Simulation summary

| crystal | space group | case | method | average volume per atom [Å3/atom] | lab value |
|---|---|---|---|---|---|
| Nb2VIr | Ama2 | - | PET-MAD-S 1.6 (machine-learned potential) | 16 | - |
| InGaAl2P2SbAs | Cm, no. 8 | -2% (010) biaxial strain | r²SCAN | 24 | - |
| MgZrN2 | I41/amd | - | HSE06+D3 | 11 | - |
| CaCuSn3 | Cmmm, no. 65 | - | r²SCAN | 25 | - |
| CsRbCeBr6 | P-31c, no. 163 | - | r2SCAN+rVV10 | 44 | - |
| brannerite-type magnesium metavanadate | C2/m, no. 12 | - | r2SCAN+D4 | 11 | volume = 11.28 Å³/atom (diffraction) |
| Ba2B2O5 (barium pyroborate) | Immm, no. 71 | - | r²SCAN | 18 | - |
| TiVFe6 | P4/mmm, no. 123 | - | r²SCAN | 12 | - |
| NiCr15O24 | R3, no. 146 | - | r2SCAN+U | 10 | - |
| WTiSi | Pmmn, no. 59 | - | r²SCAN | 15 | - |
| Li6NBr3 | P-3m1, no. 164 | - | TPSS | 16 | Li6NBr3 (Fm-3m): volume = 17.59 Å³/atom (diffraction) |
| GeHfO3 | Pm-3m, no. 221 | - | TM | 13 | - |
| α-BaZn2As2 | Pnma, no. 62 | - | r2SCAN0 | 23 | volume = 23.19 Å³/atom (diffraction) |
| Y3BiO6 | R-3, no. 148 | - | r2SCAN+rVV10 | 15 | - |
| Zn5SSe4 | R3m, no. 160 | - | HSE | 23 | - |
| In5P4As | Imm2, no. 44 | - | r²SCAN | 26 | - |
| Sr2Au2PAs | P-6m2, no. 187 | - | GAM | 25 | - |
| Sn3Si6C | Imm2, no. 44 | +0.5% (001) biaxial strain | GGA-PBEsol | 22 | - |
| Sr2AgAu3Sb4 | P-4m2, no. 115 | - | r2SCAN+rVV10 | 25 | - |
| La6RhAu3 | P21/c, no. 14 | - | r²SCAN | 32 | - |
| Mn5Co24 | I-43m | - | r²SCAN | 11 | - |
| Cu2MgI4 | I-42m, no. 121 | - | HISS | 33 | - |
| CeRh2B2C | I4/mmm, no. 139 | - | r²SCAN | 13 | volume = 12.52 Å³/atom (diffraction) |
| SiC | P3m1 | +1.5% uniaxial strain along [11-20] | AM05 | 10 | unstrained SiC (27-layer polytype, R3m): volume = 10.34 Å³/atom (diffraction) |
| Mn5GePo3 | P4/nmm, no. 129 | - | r2SCAN+rVV10 | 26 | - |
| Na3Ba2Ir6B6 | I4/mmm | - | r2SCAN+rVV10 | 19 | - |
| Ca3SeS2 | Immm | - | r²SCAN | 24 | - |
| Sn3Si2GeN8 | Cm, no. 8 | - | PET-OMAD-S (machine-learned potential) | 11 | - |
| Sr2SnI6 | R-3m | - | r2SCAN+rVV10 | 44 | - |
| CuGa15S16 | P3m1, no. 156 | - | HSE06+D3 | 21 | - |
| AgAuSn8 | C222, no. 21 | - | GGA-PBEsol | 25 | - |
| LaAlO3 (lanthanum aluminum oxide) | I4/mcm, no. 140 | - | r²SCAN | 11 | LaAlO3 (Pm-3m): volume = 11.11 Å³/atom (diffraction) |